According to PET-OMAD-S (machine-learned potential), C (space group Fd-3m) (at 6 GPa) has a direction-averaged CLTE at 300 K of 1.273 ppm/K, a Grüneisen parameter at 300 K of 0.897, a constant-pressure heat capacity at 300 K of 6.370 J/(mol K) and a standard entropy at 298.15 K of 2.441 J/(mol K). In experiments on C (Fd-3m) at ambient pressure, the heat capacity is 6.1 J/(mol K) (298.15 K, evaluated table of thermochemical data). In experiments on C (diamond, Fd-3m) at ambient pressure, the linear thermal expansion coefficient is 1 10⁻⁶/K (below 500 C), the Grüneisen parameter is 1.1 (derived from expansion, compressibility and heat capacity) and the standard entropy is 0.5829 cal/(mol K) (298 K).

At the PBEsol, harmonic, at constant volume level, Ti2CN (space group R-3m) (element: Ti) shows a harmonic Cv(298 K) from PBEsol of 70.0 J/(mol K).

According to PBEsol+DMFT at 600 K with a fixed double counting, paramagnetic, Pd3Fe (space group P6_3/mmc, hexagonal) (double counting: fixed, kelvin: 600) has a DMFT spectral gap in the paramagnetic state of 0.0 eV, a DFT+DMFT mass enhancement factor of 6.2, a DMFT-calculated electronic heat capacity coefficient per f.u. of 110.4 mJ/(mol K²), a maximum single-axis long-lived local moment of the paramagnetic phase from DMFT of 3.0 Bohr magnetons and a largest unscreened (instantaneous) local moment along one axis within DMFT of 3.16 Bohr magnetons. In the lab, Pd3Fe (Pm-3m) shows a band gap of 0 eV (a metal, no gap) and a Sommerfeld coefficient of 32.68 mJ/(mol K²) (atomically ordered alloy).

According to PET-OMAD-S (machine-learned potential), SnSi (space group F-43m, cubic) has a direction-averaged CLTE at 300 K of 5.027 ppm/K, a Grüneisen parameter at 300 K of 0.623, a constant-pressure heat capacity at 300 K of 45.00 J/(mol K) and a standard entropy at 298.15 K of 63.92 J/(mol K).

At the DFT (PBEsol) level, rock-salt CsF (space group Fm-3m, cubic) (external pressure of 2 GPa) shows a constant-pressure heat capacity at 300 K of 49.72 J/(mol K) and a standard entropy at 298.15 K of 87.40 J/(mol K). In experiments on CsF (Fm-3m) at ambient pressure, the heat capacity is 51.1 J/(mol K) (298 K) and the standard entropy is 92.8 J/(mol K) (298 K).

According to DFT (PBEsol), defect chalcopyrite Al2HgS4 has a lowest optical phonon frequency at Γ (imaginary shown as negative) of 65.66 cm-1, a direction-averaged CLTE at 300 K of 7.765 ppm/K, a Grüneisen parameter at 300 K of 0.584, a constant-pressure heat capacity at 300 K of 152.25 J/(mol K) and a standard entropy at 298.15 K of 202.51 J/(mol K).

At the PET-OMAD-S (machine-learned potential) level, GaBSb2 (space group P-4m2, tetragonal) shows a lowest optical phonon frequency at Γ (imaginary shown as negative) of 80.32 cm-1, a direction-averaged CLTE at 300 K of 5.365 ppm/K, an in-plane (⊥ c) coefficient of linear thermal expansion at 300 K of 5.351 ppm/K, a c-axis coefficient of thermal expansion (CTE) at 300 K of 5.394 ppm/K, a Grüneisen parameter at 300 K of 0.703 and a constant-pressure heat capacity at 300 K of 87.92 J/(mol K).

According to a learned potential, quasi-harmonic to first order, at constant pressure, on a structure that the potential relaxed and DFT didn't, YGe (space group Pnma) has a molar heat capacity Cp at 300 K using a machine-learning force field of 48.2 J/(mol K).

According to PBEsol, harmonic, Ta2BaO6 (space group P-31m, trigonal) has a PBEsol first phonon gap edge ratio (upper/lower, 1 if gapless) of 1.14, a PBEsol zero-point energy of 63.6 meV/atom and a vibrational entropy at 298 K (PBEsol) of 213.3 J/(mol K).

At the PBEsol, quasi-harmonic to first order, at constant pressure level, Au2LuSi2 (space group I4/mmm, tetragonal) shows a PBEsol specific heat at constant pressure at 300 K of 120.5 J/(mol K).

According to PBEsol+DMFT at 600 K, 4H-RuBaO3 (space group P6_3/mmc, hexagonal) has a magnetic-ion character at the poorer band edge in DMFT, set to 0 if gapless or if a wide band determines the gap of 0.0 % and an electronic heat capacity coefficient by DMFT of 21.0 mJ/(mol K²).

At the DFT (PBEsol) level, NiAs-type TiAs shows a lowest optical phonon frequency at Γ (imaginary shown as negative) of 189.5 cm-1, a direction-averaged CLTE at 300 K of 8.044 ppm/K, an in-plane (⊥ c) coefficient of linear thermal expansion at 300 K of 5.678 ppm/K, a c-axis coefficient of thermal expansion (CTE) at 300 K of 12.78 ppm/K, a Grüneisen parameter at 300 K of 1.315 and a constant-pressure heat capacity at 300 K of 47.38 J/(mol K).

According to DFT (PBEsol), cubic antiperovskite Ca3NBi has a lowest optical phonon frequency at Γ (imaginary shown as negative) of 101.1 cm-1, a direction-averaged CLTE at 300 K of 13.13 ppm/K, a Grüneisen parameter at 300 K of 1.399, a constant-pressure heat capacity at 300 K of 116.00 J/(mol K) and a standard entropy at 298.15 K of 158.95 J/(mol K).

According to PBEsol, harmonic, AlCuTe2 (space group I-42d, tetragonal) (element: Te) has a PBEsol first phonon gap edge ratio (upper/lower, 1 if gapless) of 1.06, a PBEsol zero-point energy of 29.5 meV/atom, a vibrational entropy at 298 K (PBEsol) of 149.6 J/(mol K), a phonon band centre of the Te sublattice (DFT-PBEsol) of 115 cm-1, a PBEsol average force constant of tellurium of 132 N/m and a PBEsol rms displacement of Te along one axis at 0 K of 0.0397 Å.

According to DFT (PBE), NaCl-type NaI has a direction-averaged CLTE at 300 K of 46.51 ppm/K, a Grüneisen parameter at 300 K of 1.809, a constant-pressure heat capacity at 300 K of 52.82 J/(mol K) and a standard entropy at 298.15 K of 101.18 J/(mol K). When it is measured, the linear thermal expansion coefficient is 44.7 10⁻⁶/K (cubic, single crystal), the Grüneisen parameter is 1.71 (high-temperature limit, thermal expansion data), the heat capacity is 54.4 J/(mol K) (289 to 372 K) and the standard entropy is 98.33 J/(mol K) (298 K).

According to PBEsol, harmonic, at constant volume, Mg2YLu3B4 (space group P-3m1, trigonal) (element: Y) has a harmonic Cv(298 K) from PBEsol of 202 J/(mol K).

At the PBEsol, quasi-harmonic to first order, at constant pressure level, ZnCs2SiS4 (space group C2, monoclinic) shows a PBEsol specific heat at constant pressure at 300 K of 188.8 J/(mol K).

According to PBEsol, quasi-harmonic to first order, at constant pressure, NaSbTe2 (space group R-3m, rhombohedral) has a PBEsol specific heat at constant pressure at 300 K of 100.8 J/(mol K).

At the a learned potential, quasi-harmonic to first order, at constant pressure, on a structure that the potential relaxed and DFT didn't level, Zn17Y2 (space group R-3m, rhombohedral) shows a molar heat capacity Cp at 300 K using a machine-learning force field of 471 J/(mol K).

At the PBEsol, harmonic level, WTaSe (space group P4/nmm, tetragonal) shows a PBEsol first phonon gap edge ratio (upper/lower, 1 if gapless) of 1, a PBEsol zero-point energy of 25.4 meV/atom, a vibrational entropy at 298 K (PBEsol) of 112.2 J/(mol K) and a harmonic Cv(298 K) from PBEsol of 72.0 J/(mol K).

According to DFT (PBEsol), B1 KCl has a direction-averaged CLTE at 300 K of 37.49 ppm/K, a Grüneisen parameter at 300 K of 1.588, a constant-pressure heat capacity at 300 K of 51.14 J/(mol K) and a standard entropy at 298.15 K of 82.82 J/(mol K). Experiment gives it a linear thermal expansion coefficient of 36.6 10⁻⁶/K (300 K), a Grüneisen parameter of 1.6 (298.15 K, thermodynamic), a heat capacity of 51.4 J/(mol K) (300 K) and a standard entropy of 82.59 J/(mol K) (298.15 K).

According to PET-OMAD-S (machine-learned potential), W2TaMo (space group P4/mmm, tetragonal) has a standard entropy at 298.15 K of 131.84 J/(mol K).

At the PET-MAD, harmonic, at constant volume, on a structure that the potential relaxed and DFT didn't level, CdCuCsSe2 (space group I-4m2, tetragonal) (element: Cu) shows a MLIP harmonic CV(298 K) of 122.0 J/(mol K).

At the a learned potential, harmonic, at constant volume, on a structure that the potential relaxed and DFT didn't level, Ti2Nd2O5Se2 (space group I4/mmm, tetragonal) shows a MLIP harmonic CV(298 K) of 229 J/(mol K).

According to PET-OMAD-S (machine-learned potential), LiAu2Al (space group Fm-3m) has a lowest optical phonon frequency at Γ (imaginary shown as negative) of 78.39 cm-1, a direction-averaged CLTE at 300 K of 19.36 ppm/K, a Grüneisen parameter at 300 K of 2.361, a constant-pressure heat capacity at 300 K of 94.64 J/(mol K) and a standard entropy at 298.15 K of 146.24 J/(mol K).

At the harmonic phonons (r2SCAN, with PBEsol's Born charges) level, Cu2OF2 (space group C2/c, monoclinic) shows an upper bound over lower bound of the lowest forbidden phonon frequency range (DFT-r2SCAN, 1 if there is none) of 1, a r2SCAN ZPE of 54.7 meV/atom, a r2SCAN vibrational entropy at 298 K of 114.5 J/(mol K) and a constant-volume heat capacity at 298 K (r2SCAN, harmonic approximation) of 103.0 J/(mol K).

According to PBEsol, harmonic, Re2BaP2 (space group I4/mmm, tetragonal) has a PBEsol first phonon gap edge ratio (upper/lower, 1 if gapless) of 1.86, a PBEsol zero-point energy of 36.6 meV/atom and a vibrational entropy at 298 K (PBEsol) of 167.0 J/(mol K).

At the a learned potential, harmonic, at constant volume, on a structure that the potential relaxed and DFT didn't level, GdOF (space group Pnma, orthorhombic) shows a MLIP harmonic CV(298 K) of 63.3 J/(mol K).

At the PBEsol, harmonic, at constant volume level, BiAuBa2 (space group Fm-3m, cubic) (element: Au) shows a harmonic Cv(298 K) from PBEsol of 98.8 J/(mol K).

According to PET-OMAD-S (machine-learned potential), InAlN2 (space group R3m) has a standard entropy at 298.15 K of 66.80 J/(mol K).

At the a learned potential, harmonic, on a structure that the potential relaxed and DFT didn't level, Cu3BeI5 (space group P1) shows an upper-to-lower edge frequency ratio of the lowest phonon band gap (machine-learning potential, 1 if no gap) of 2.16, a MLIP zero-point energy E_ZPE of 25.1 meV/atom and a MLIP vibrational entropy S_vib at 298 K of 388.8 J/(mol K).

According to r2SCAN, harmonic, AlAuHf (space group P6_3mc, hexagonal) (element: Au) has an upper bound over lower bound of the lowest forbidden phonon frequency range (DFT-r2SCAN, 1 if there is none) of 1.68, a r2SCAN ZPE of 31.3 meV/atom, a r2SCAN vibrational entropy at 298 K of 105.3 J/(mol K), a r2SCAN Au-projected mean phonon frequency ⟨ω⟩ of 101 cm-1 and a mean force constant of Au (r2SCAN) of 139 N/m.